{"compound": "KCl", "system": "P = 8 GPa", "method": "DFT (PBEsol)", "molar heat capacity at constant pressure and 300 K [J/(mol K)]": 47.50, "entropy (298.15 K) [J/(mol K)]": 67.62, "expt.": "KCl (Fm-3m) at ambient pressure: heat capacity = 51.3 J/(mol K) (298.15 K, evaluated compilation), standard entropy = 82.55 J/(mol K) (298 K)"}